The electron affinity is 104 kJ/mol for Os, 17 kJ/mol for Sc, 30 kJ/mol for U and 15 kJ/mol for Fe.